Simulation summary

When NiGaF6 [R-3] is calculated with r2SCAN+U, the phonon contribution to the entropy (T = 50 K) is 8.0 J/(mol K), the phonon contribution to the entropy (T = 100 K) is 37.6 J/(mol K), the phonon contribution to the entropy (T = 200 K) is 108.0 J/(mol K), the phonon contribution to the entropy (T = 298 K) is 168.0 J/(mol K), the phonon contribution to the entropy (T = 600 K) is 292.8 J/(mol K) and the phonon contribution to the entropy (T = 1000 K) is 391.2 J/(mol K).
We ran DFT-r2SCAN on V2Mg2CuO8 [P2_1/c] and found that its phonon contribution to the entropy (T = 50 K) is 8 J/(mol K), its phonon contribution to the entropy (T = 100 K) is 43 J/(mol K), its phonon contribution to the entropy (T = 200 K) is 135 J/(mol K), its phonon contribution to the entropy (T = 298 K) is 218 J/(mol K), its phonon contribution to the entropy (T = 600 K) is 407 J/(mol K) and its phonon contribution to the entropy (T = 1000 K) is 562 J/(mol K).
We ran DFT-r2SCAN on Mn5Sc12C15 [P-62m] and found that its energy above hull (E_hull) is 72 meV/atom, its atomization energy per atom is 6.05 eV atom⁻¹, its density of states at the Fermi level is 0.38 per eV per atom, its γ_bare is 28.8 mJ/(mol K²) and its mass density is 4.04 g/cm^3.
We ran PBEsol+DMFT on TaTiNbAu [P4mm] and found that its electronic specific heat coefficient Cel/T is 9.680 mJ/(mol K²).
When Ni2Si3 [P6_3/mmc] is calculated with PBEsol+DMFT, the electronic specific heat coefficient Cel/T is 3.270 mJ/(mol K²).
We ran DFT-r2SCAN on Ag4TeS [C2/c] and found that its energy above hull (E_hull) is 57 meV/atom, its atomization energy per atom is 2.84 eV atom⁻¹, its density of states at the Fermi level is 0.009 per eV per atom, its γ_bare is 0.12 mJ/(mol K²), its mass density is 7.23 g/cm^3 and its formation energy with SOC is -0.052 eV atom⁻¹. Experiment gives Ag4TeS (cervelleite, P21/c) a density of 8.53 g/cm³ (X-ray density).
We ran DFT-PBEsol on Pt3Ru [Pmmm] and found that its lowest zone-center optical phonon frequency (negative if imaginary) is 95.00 cm-1, its coefficient of linear expansion at room temperature averaged over the three principal axes is 7.733 ppm/°C, its mean Gruneisen parameter ⟨γ⟩ (300 K) is 2.497, its heat capacity Cp at room temperature is 101.12 J/(mol K) and its S(298.15 K) is 148.24 J/(mol K).
We ran DFT-r2SCAN on Al3Sc4 [P6/mmm] and found that its energy above hull (E_hull) is 92 meV/atom, its atomization energy per atom is 4.18 eV atom⁻¹, its density of states at the Fermi level is 1.06 per eV per atom, its γ_bare is 17.43 mJ/(mol K²) and its mass density is 3.06 g/cm^3.
We ran DFT-r2SCAN on Ag2GaGeS4 [I-4] and found that its energy above hull (E_hull) is 112 meV/atom, its atomization energy per atom is 3.39 eV atom⁻¹, its density of states at the Fermi level is 0.26 per eV per atom, its γ_bare is 4.88 mJ/(mol K²) and its mass density is 4.47 g/cm^3.
When Sc3CoAl3Ge2 [P-62m] (+1% biaxial strain in the (10-10) plane) is calculated with PBEsol+DMFT, the electronic specific heat coefficient Cel/T is 7.704 mJ/(mol K²).
When a-Ge43Se37Si20 is calculated with r2SCAN+rVV10 (remark: a learned potential made the glass), the vibrational entropy (300 K) is 4.14 k_B per atom and the ZPVE is 35.3 meV/atom.
When CuGaSe2 (copper gallium selenide) [P4_2/m] is calculated with DFT-PBEsol, the lowest zone-center optical phonon frequency (negative if imaginary) is 41.50 cm-1, the coefficient of linear expansion at room temperature averaged over the three principal axes is -12.99 ppm/°C, the CTE perpendicular to c at room temperature is -13.39 ppm/°C, the linear thermal expansivity along c at room temperature is -12.18 ppm/°C, the mean Gruneisen parameter ⟨γ⟩ (300 K) is -0.252 and the heat capacity Cp at room temperature is 94.84 J/(mol K). In experiments on CuGaSe2 (I-42d), the linear thermal expansion coefficient is 13.1 10⁻⁶/K (in the basal plane, 295 K). In experiments on CuGaSe2 (chalcopyrite, I-42d), the linear thermal expansion coefficient is 5 10⁻⁶/K (along c) and the linear thermal expansion coefficient is 5.2 10⁻⁶/K (along c, 300 to 670 K).